B2 Mg1 O6 Ti1 (R-3, #148); SevenNet-0 (machine-learned potential); lowest optical-branch frequency at the BZ center (negative for an imaginary mode) 219.0 cm-1
SiBr2Cl4 (P1), no spin; r2SCAN+rVV10; ρ 2.59 g/cc; cohesive energy 2.90 eV/atom
Pt5GaP (P4/mmm); DFT-LDA; density of states N(E) averaged over approximately E<sub>F</sub> ± 0.2 eV 0.150 states/eV per atom
SnSi3 (Fmm2), +1% biaxial strain in the (001) plane; MACE-MPA-0 (machine-learned potential); V/N 25.4 Å^3/atom
Eu1 F6 K1 Sn1 (P-6, #174); r2SCAN+rVV10; heat of formation -3.28 eV/atom
rock-salt CoO (Fm-3m, #225); r2SCAN+U; ρ 6.43 g/cc; decomposition energy (negative if stable) -86 meV atom⁻¹ [lab value: density = 6.45 g/cm³ (cubic, 298 K)]
Na3MoO3F3 (R3); DFT (r2SCAN); ε<sub>∞</sub> (r2SCAN) 2.44
In1 O7 Sc1 Si2 (C2, #5); PET-OMAD-S (machine-learned potential); V/N 11.8 Å^3/atom
Mg2SiTe4 (I-4); r2SCAN+rVV10; ρ 4.33 g/cc; decomposition energy (negative if stable) 38 meV atom⁻¹; cohesive energy 3.22 eV/atom
Cs1 Mo2 O13 P3 (P2<sub>1</sub>, #4); r2SCAN+U; V/N 15.8 Å^3/atom
Al2SeS (P-6m2), +1.6% biaxial strain in the (0001) plane; GW (G₀W₀@PBE); calculated band gap 2.04 eV
Ag (001), film thickness 8.1 Å; SCC-DFTB (tight binding); γ<sub>surf</sub> 1.19 J m-2 [lab value: Ag (Fm-3m): mean surface energy = 1.14 J/m² (crystal-vapour)]
wurtzite AlAs (P63mc); DFT (PBEsol) (remark: doubtful); electron effective mass 0.31 m_e [lab value: AlAs (F-43m): electron mass = 0.71 m_e (low temperature)]
I1 Li1, film, in (110) orientation,, thickness ~10 Å, Cu replacing the outermost Li atoms; DFT (PBEsol); E<sub>vac</sub> − E<sub>VBM</sub> 5.73 eV
antifluorite Na<sub>2</sub>Te, (001) biaxial strain, ε = -0.8%; WC; V/N 31.8 Å^3/atom [lab value: unstrained Na2Te (Fm-3m): volume = 32.60 Å³/atom (diffraction)]
NaLi2H3 (Immm), carriers: holes; a thermal average over PBEsol's bands (fitted to HSE06's); hole conductivity effective mass (HSE06 bands) 0.628 m_e
HfZrN2 (R-3m), wavelength: 633, thickness: 10; DFT (PBEsol); reflectivity difference ΔR between polarisations at λ = 633 nm 2 points
zinc-blende CdS (F-43m), +1.2% biaxial strain in the (001) plane; DFT (PBEsol); electron effective mass 0.11 m_e [lab value: unstrained CdS (phase not stated): electron mass = 0.21 m_e (averaged effective mass)]
Hf1 Mo1 Na2 O6 (R3, #146), +0.5% axial strain in the [1-100] direction; DFT (PBEsol) (remark: doubtful); hole effective mass m<sub>h</sub>* harmonically averaged over directions 3.759 m_e
Mg1 O8 Ti2 Zn3 (C2/m, #12); DFT (r2SCAN); V/N 10.7 Å^3/atom
Co1 Si2 (Pnma, #62); DFT (r2SCAN); V/N 11.9 Å^3/atom [lab value: Co1 Si2 (Fm-3m): volume = 12.87 Å³/atom (diffraction)]
Br1 Sc1 Se1 (Pmmn, #59); r2SCAN+rVV10, averaged at 300 K; mean hole effective mass m<sub>h</sub>* 0.59 m_e
EuGdAlO4 (I4mm); DFT (r2SCAN); magnetic moment 0.00 μ_B/atom
B2 ScIr (Pm-3m, #221); PBEsol with the coupling to phonons; Sommerfeld constant γ 0.96 mJ/(mol K²)
Cl6 Na2 Th1 (P-31m, #162); r2SCAN+rVV10; heat of formation -2.37 eV/atom
Li1 O2 Ta1 (R3m, #160); DFT (r2SCAN); calculated band gap 2.14 eV
Sr1 Zn5 (P6/mmm, #191); DFT (r2SCAN); heat of formation -0.23 eV/atom
NbCuB4 (R-3m); DFT (r2SCAN); V/N 9.6 Å^3/atom
Cd1 Mo5 Pt2 (P4/mmm, #123); a learned potential, which relaxed it where DFT didn't; MLIP-relaxed volume 15.90 Å^3/atom; ΔE<sub>f</sub> (MLIP-only relaxation) -0.036 eV/atom; energy relative to competing phases after MLIP-only relaxation 159 meV atom⁻¹
MoSi2-type OsAl<sub>2</sub>, (110) biaxial strain, ε = +1%; DFT (PBEsol); VRH shear modulus G 143.3 GPa; aggregate Young's modulus Y (VRH) 342.4 GPa; energy difference ΔE with respect to the unstrained lattice 3.715 meV atom⁻¹; mean biaxial stress (tension positive) 4.268 GPa; isotropic Poisson ratio (VRH) 0.195
CdZnS2 (P-4m2), at 2 GPa; DFT (PBEsol); lowest optical-branch frequency at the BZ center (negative for an imaginary mode) 59.02 cm-1; average κ<sub>L</sub> at 300 K 13.07 W/(m K); basal-plane (⊥ c) lattice thermal conductivity at T = 300 K 13.65 W/(m K); κ<sub>L</sub>,c(300 K) 11.90 W/(m K); Tr(κ<sub>L</sub>)/3 at 300 K with zero isotopic mass variance 13.91 W/(m K)
RaBaCu4As4 (C2/m); DFT (r2SCAN); smallest principal value of ħω_p 3.32 eV; flat-surface solar absorptance 49 %; −Re(ε)/Im(ε) at a wavelength of 555 nm 0.00; 555 nm reflectivity 28 %; reflectivity difference ΔR between polarisations at λ = 555 nm 35 points